Calculated properties

We ran optB88-vdW on Mn1 N1 (space group I4/mmm) and found that its average volume per atom is 8.8 Å3/atom.

We ran DFT-r2SCAN on Be2 Ga1 N5 Si2 (space group C2221) and found that its average volume per atom is 8.9 Å3/atom.

When As1 Ga6 P2 Sb3 (space group P3m1) ((0001) plane strained biaxially by +2%) is calculated with PET-MAD-S 1.6 (machine-learned potential), the average volume per atom is 25.7 Å3/atom.

When Mn3 Sc2 Si4 (space group P21/c) is calculated with DFT-r2SCAN, the average volume per atom is 14.5 Å3/atom.

When Hf1 O6 Sn1 Zr1 (space group P-1) is calculated with r2SCAN+rVV10, the average volume per atom is 11.7 Å3/atom.

When Nb6VZn (space group I4/mmm) is calculated with HSEsol, the average volume per atom is 16.5 Å3/atom.

When Bi1 Te1 Ti3 (space group P4/nmm) is calculated with DFT-r2SCAN, the average volume per atom is 23.3 Å3/atom.

We ran r2SCAN+rVV10 on O4 P1 Pb1 Tl1 (space group P21/m) and found that its average volume per atom is 17.8 Å3/atom.

Experimentally, SiS2 (I-42d) at ambient pressure has a volume of 21.34 Å³/atom (diffraction). We ran r2SCAN+D3(BJ) on CdI2-type SiS2 (at p = 4 GPa) and found that its average volume per atom is 16.6 Å3/atom.

When In1 Na1 O2 (space group R-3m) is calculated with r2SCANh, the average volume per atom is 12.2 Å3/atom.

We ran DFT-r2SCAN on Ir4 Ru1 Ti5 (space group P4/mmm) and found that its average volume per atom is 14.8 Å3/atom.

We ran DFT-r2SCAN on AgCu2PS4 (space group I-42m) and found that its average volume per atom is 18.4 Å3/atom.

We ran DFT-r2SCAN on Hf3RhAu2Al3 (space group P-62m) and found that its average volume per atom is 17.7 Å3/atom.

When Ir1 La1 Mg1 O6 (space group P312) is calculated with DFT-r2SCAN, the average volume per atom is 13.4 Å3/atom.

When Mg1 Ni2 O3 (space group Immm) is calculated with r2SCAN+rVV10, the average volume per atom is 9.0 Å3/atom.

We ran r2SCAN+U on Co1 O5 Sr3 (space group I4/mcm) and found that its average volume per atom is 14.7 Å3/atom.

We ran r2SCAN+U on Co1 F5 Rb2 (space group Pmmm) and found that its average volume per atom is 18.7 Å3/atom.

When Be2 O6 Pa1 Rb3 (space group P-3m1) is calculated with DFT-r2SCAN, the average volume per atom is 17.2 Å3/atom.

When Mg1 Mn1 N1 Ni2 (space group P4/mmm) is calculated with DFT-PBEsol, the average volume per atom is 10.9 Å3/atom.

We ran DFT-r2SCAN on Pd5 Ti3 (space group P4/mmm) (+2.4% strain applied along the [100] axis) and found that its average volume per atom is 15.4 Å3/atom.

We ran LAK on S2 Zr1 (space group Fm-3m) and found that its average volume per atom is 21.0 Å3/atom.

We ran DFT-r2SCAN on La4 Mg1 Ru1 (space group F-43m) and found that its average volume per atom is 30.6 Å3/atom.

When I6 Na2 Te1 (space group P-31m) is calculated with vdW-DF3-opt1, the average volume per atom is 38.3 Å3/atom.

We ran r2SCAN+U on Al1 Co2 Na3 O6 (space group P-3m1) and found that its average volume per atom is 9.3 Å3/atom.